## Ra2GeO4 (I4/mmm)
r2SCAN+D3(BJ) results
cell volume per atom: 16 Å^3/atom

## ordered Ge0.5Sn0.5S1.25Se0.75 (P3m1), P = 2 GPa
HSE06+D3 results
cell volume per atom: 21 Å^3/atom

## WO2Cl2 (Pmc21)
r2SCAN+U+rVV10 results
cell volume per atom: 21 Å^3/atom

## ordered Cd0.25Zn0.75Se (R3m)
HSE06 results
cell volume per atom: 25 Å^3/atom

## Hf3O (R-3c)
r²SCAN results
cell volume per atom: 17 Å^3/atom

## A15 V3Pd
PET-OMat-S (machine-learned potential) results
cell volume per atom: 14 Å^3/atom
observed: volume = 14.07 Å³/atom (diffraction)

## SiO2 (C2/m)
r²SCAN results
cell volume per atom: 19 Å^3/atom
observed: volume = 19.54 Å³/atom (240 K, diffraction)

## Mg3SbAs (P3m1)
r2SCAN+rVV10 results
cell volume per atom: 23 Å^3/atom

## MgIr2Ga (P4/mmm)
GGA-PBEsol results
cell volume per atom: 14 Å^3/atom

## ScAuSe2 (R-3m)
GGA-PBEsol results
cell volume per atom: 21 Å^3/atom

## BaCaF4 (Cmc21)
r²SCAN results
cell volume per atom: 18 Å^3/atom

## FrBiBr6 (R-3), (11-20) in-plane biaxial strain of +2.25%
PBE0-1/3+SOC results
cell volume per atom: 41 Å^3/atom